[DFT-HSE06] Li3CuI4 in P-43m: calculated least direct gap = 4.20 eV
[r2SCAN+rVV10] monoclinic AgCu2Sn in P21/m: density of states within about 0.4 eV of the Fermi level = 0.238 states/eV per atom
[DFT-HSE06] LiScO2 in I41/amd: calculated band gap = 5.7 eV
[r2SCAN+U] tetragonal Cs5K2Fe2F11 in I4mm: formation energy = -2.8 eV/atom
[DFT-HSE06] orthorhombic InAl2N3 in Cmc21: volume = 12 Å³/atom
[DFT-r2SCAN] hexagonal Sc3CoPd2Al3 in P-62m: calculated band gap = 0.0 eV
[DFT-r2SCAN] orthorhombic InAl2P3 in Imm2, (010) facet, t_film = 17.8 Å: calculated smallest direct gap = 1.915 eV
[PBE0@PBE] tetragonal Ba4PbSn5O15 in P4/mmm: calculated band gap = 3.3 eV
[SevenNet-0 (machine-learned potential)] monoclinic Sr2ZrHfO6 in C2/m: shear modulus (Hill average) = 82.25 GPa, Young's modulus (Hill average) = 210.0 GPa, Poisson's ratio (Hill average) = 0.276, longitudinal speed of sound in a polycrystal = 6.475 km/s, transverse speed of sound in a polycrystal = 3.600 km/s, elastic Debye temperature = 493.4 K
[r2SCAN+rVV10] Cs2Bi2MnS5 in Pnma: formation energy = -1.0 eV/atom
[DFT-r2SCAN] orthorhombic YCoC2H in Amm2: density = 5.83 g/cm³, energy above competing phases = 25 meV/atom, cohesive energy = 5.65 eV/atom, states at Fermi level = 0.04 per eV per atom
[DFT-r2SCAN] rhombohedral NaN3 in R-3m, under an applied pressure of 5 GPa: lattice constant a = 3.361 Å, lattice constant c = 15.21 Å, density = 2.176 g/cm³, mean distance to the nearest neighbour = 1.474 Å, shortest distance from N to its first shell of neighbours = 1.175 Å, longest distance from N to its first shell of neighbours = 1.175 Å [lab value: NaN3 (F5_1, trigonal, R-3m) at ambient pressure: a = 3.646, c = 15.214 Å, density = 1.846 g/cm³]
[DFT-r2SCAN] hcp Y in P63/mmc: density of states within about 0.2 eV of the Fermi level = 1.867 states/eV per atom, mean Fermi velocity = 2.845 10⁵ m/s
[r2SCAN+rVV10] Sc2CSe in R-3m: magnetic moment = 0.0 μB/atom
[DFT-r2SCAN] tetragonal V5Se4 in I4/m, spin-restricted: volume = 16 Å³/atom
[DFT-PBEsol] cubic Cu in Fm-3m, +2% strain applied along the [111] axis: resistivity from phonons at 300 K (in the basal plane) = 1.694 μΩ cm, resistivity from phonons at 300 K (along c) = 1.768 μΩ cm, electron-phonon coupling constant λ = 0.121, electrons' mean free path at 300 K = 39.45 nm [lab value: unstrained Cu (Fm-3m): electron–phonon coupling constant = 0.08 (femtosecond pump-probe reflectivity); unstrained Cu (fcc, Fm-3m): resistivity = 1.67 μΩ cm (293 K), resistivity = 1.7 μΩ cm (298 K)]
[DFT-r2SCAN] tetragonal BaSO4 in I41/amd: volume = 16 Å³/atom [lab value: BaSO4 (Pnma): volume = 14.45 Å³/atom (diffraction)]
[DFT-PBEsol] rhombohedral Ca2ScTaO6 in R3: calculated least direct gap = 4.19 eV
[r2SCAN+rVV10] Cu2Hg3S2Cl6 in P-1: density = 5.07 g/cm³, energy above competing phases = 55 meV/atom, cohesive energy = 2.50 eV/atom
[HSE06+D3] monoclinic SO3I3Cl in P21: calculated band gap = 2.5 eV
[DFT-r2SCAN] tetragonal CaSiO3 in I4/mcm: density = 4.24 g/cm³, energy above competing phases = 194 meV/atom, cohesive energy = 6.14 eV/atom [lab value: CaSiO3 (wollastonite (β), P-1): density = 2.9 g/cm³]
[DFT-PBE] trigonal Cd3HgZn2Te6 in P3m1, under an applied pressure of 6 GPa: hole mass (harmonic mean over directions) = 0.183 m_e
[DFT-PBEsol] hexagonal Zr2TlN in P63/mmc: phonon-limited resistivity at 300 K along the best direction = 34.40 μΩ cm, ratio of the highest to the lowest resistivity by direction = 1.01, phonon-limited resistivity at 77 K by Ziman's formula = 4.61 μΩ cm, rise of the phonon-limited resistivity with temperature at 300 K = 0.39 % per K, Drude lifetime of the electrons at 300 K = 12.3 fs, plasma energy in PBEsol = 3.39 eV
[DFT-PBEsol] rhombohedral KBaSc(BO3)2 in R3m: density = 4.11 g/cm³
[r2SCAN+rVV10] rhombohedral KGe2SbTe4 in R-3m: calculated band gap = 0.9 eV
[DFT-r2SCAN] orthorhombic Y2Hf2O7 in Cmcm: calculated least direct gap = 4.09 eV
[DFT-PBE] orthorhombic Fe3CoP2 in Pmc21: density = 7.36 g/cm³, energy above competing phases = -4 meV/atom, cohesive energy = 4.97 eV/atom, states at Fermi level = 0.72 per eV per atom
[DFT-r2SCAN] NaBiO3 in Cmcm: magnetic moment = 0.0 μB/atom
[DFT-HSE06] rhombohedral LiNbCl6 in R-3: calculated least direct gap = 3.28 eV
[DFT-PBE] wurtzite InP in P63mc: electron effective mass = 0.06 m_e [lab value: InP (P63mc): electron mass = 0.078 m_e (nanostructure, along c, magneto-photoluminescence up to 29 T)]
[DFT-PBEsol] hexagonal MoP: resistivity from phonons at 300 K (in the basal plane) = 11.49 μΩ cm, resistivity from phonons at 300 K (along c) = 8.297 μΩ cm, electron-phonon coupling constant λ = 0.266, electrons' mean free path at 300 K = 11.23 nm
[DFT-PBEsol] rock-salt ZrN in Fm-3m, -0.75% biaxial strain in the (001) plane (remark: without LO-TO splitting): highest zone-center phonon = 523 cm-1